Calculated properties

Crystal; Space group; Case; Method; Remark; Result; measured
YAuIn2; P4/mmm; -; DFT-r2SCAN; -; "Y 4d PDOS at EF (states/eV/Y atom) 0.78; Au 5d PDOS at EF (states/eV/Au atom) 0.12; In 5s PDOS at EF (states/eV/In atom) 0.038; In 5p PDOS at EF (states/eV/In atom) 0.31"; -
HgZnS2; Cm; -; DFT-r2SCAN; signs depend on the cell's orientation; "d11 (SHG) 41.5 pm/V; d32 (SHG) -32.2 pm/V; d33 (SHG) 27.9 pm/V; d13 (SHG) -26.7 pm/V; d31 (SHG) 19.5 pm/V; d12 (SHG) -19.4 pm/V"; -
ThFe2Si; Cmcm; -; r2SCAN+rVV10; the magnetic order is undecided; total magnetic moment per atom 0.00 Bohr magnetons per atom; -
SrHo2S4; Pnma; (001) facet, top layer S, then S and Sr, from the bulk band edges; DFT-r2SCAN; 4f levels left out; E_vac − E_VBM 6.03 eV; -
Zr2FeNi3; R-3m; -; DFT-r2SCAN; -; "interband contribution to ε2 at 3 eV 18; interband contribution to ε2 at 5 eV 8.1"; -
melt-quenched amorphous Si0.74Zn0.2Ti0.06Ox; -; -; r2SCAN with HSE06's shift; a learned potential made the glass; "computed E_Tauc 4.762 eV; refractive index n at λ = 633 nm 1.579"; -
La6IrGa2; Amm2; -; DFT-r2SCAN; -; "real permittivity ε′ at 633 nm -5.9; Im(ε) at 633 nm 22"; -
Sc2Al; I4/mmm; -; DFT-r2SCAN; -; cell volume per atom 21.2 Å^3/atom; -
Na5LaW4O16; I41/a; -; DFT-r2SCAN; -; "energy above the convex hull 8 meV per atom; crystal binding energy relative to isolated atoms 5.85 eV per atom; mass density 5.34 g/cm³; DFT+SOC formation energy -2.513 eV per atom"; -
Sr3Ga3SbSi2O14; P321; -; DFT-r2SCAN; -; "electron Fröhlich coupling constant 2.97; polaron binding energy for electrons 144 meV; electron polaron mass 0.82 m0; hole polaron coupling constant (Froehlich alpha) 11.5; average LO phonon energy 46 meV"; -
Mg2Sc2Cu; I4/mmm; -; DFT-HSE06; -; computed energy gap 0.00 eV; -
VCrB2; Amm2; -; DFT-r2SCAN; metallic, and in good metals electrons carry most of the heat; "B/G ratio 1.28; longitudinal speed of sound 10.1 km/s; vt 6.27 km/s; vm 6.92 km/s; θD 1006 K; minimum phonon thermal conductivity 3.0 W/mK"; -
SrHfN2O8; P-3; -; MACE-MPA-0 (machine-learned potential); -; cell volume per atom 12.1 Å^3/atom; -
Nb5Mo; P4/mmm; -; MACE-MPA-0 (machine-learned potential); -; cell volume per atom 17.8 Å^3/atom; -
Cu2RuGa; P4/mmm; -; DFT-r2SCAN; -; "EFG Vzz (Cu) 4.86 ×10²¹ V/m²; Cu-site field-gradient asymmetry parameter 0.74; absolute value of eQV_zz/h at the copper nucleus 25.8 MHz; Cu NQR frequency ν_NQR (highest line) 14.0 MHz; EFG Vzz (Ru) -8.86 ×10²¹ V/m²; Ru-site field-gradient asymmetry parameter 0.00"; -
C6H2B2Cl2O4; P-1; at 2 GPa; HSE06+D3; -; cell volume per atom 11.7 Å^3/atom; C6H2B2Cl2O4 (P-1) at ambient pressure: volume = 13.04 Å³/atom (100 K, diffraction)
ZrTi3Bi2P2; P3m1; -; DFT-PBEsol; -; cell volume per atom 19.0 Å^3/atom; -
Cs2Cd(SeO3)2; R-3m; electrons; r2SCAN with spin–orbit coupling; -; "absolute Seebeck coefficient S(T = 600 K) at doping level N = 1e+18 cm⁻³ -562 μV K⁻¹; absolute Seebeck coefficient S(T = 600 K) at doping level N = 1e+19 cm⁻³ -365 μV K⁻¹; absolute Seebeck coefficient S(T = 600 K) at doping level N = 1e+20 cm⁻³ -179 μV K⁻¹; absolute Seebeck coefficient S(T = 600 K) at doping level N = 1e+21 cm⁻³ -39 μV K⁻¹"; -
YWB4; Pbam; -; DFT-r2SCAN; -; cell volume per atom 10.6 Å^3/atom; -
Ag2AuPS4; Fmm2; -; r2SCAN shifted to the HSE06 gap; -; "long-wavelength index of refraction 2.56; electronic part of the relative permittivity (εel) 6.57; n at 589 nm 2.77; Δn(λ → ∞) 0.159; double refraction for 589 nm light 0.223; direct absorption onset at α = 1 μm⁻¹ 2.51 eV"; -
CoCr2O4 spinel; -; -; BEEF-vdW; -; cell volume per atom 10.7 Å^3/atom; volume = 10.34 Å³/atom (diffraction)
Y3Pt2Ge3; Cmcm; -; DFT-r2SCAN; -; "intraband plasma frequency 2.85 eV; square root of the mean-square Fermi velocity 5.27 ×10⁵ m/s; electrical resistivity times electron MFP 33.4 ×10⁻¹⁶ Ω m²; min. plasma freq. 2.14 eV; largest intraband plasma frequency 3.46 eV; product of bulk resistivity and mean free path (ρ0λ) along the optimal axis 24.3 ×10⁻¹⁶ Ω m²"; -
Nb2C; P-3m1; Nb vacancy hopping, path: the easiest; r2SCAN on a learned potential's paths; -; E_mig 2.47 eV; -
potassium iodide (100)/SrCaSn (100) interface; -; -; r2SCAN+rVV10; -; "work of separation per unit area 0.504 J m⁻²; shortest distance across the interface 3.18 Å; dipole-induced potential shift at the interface 0.261 eV"; -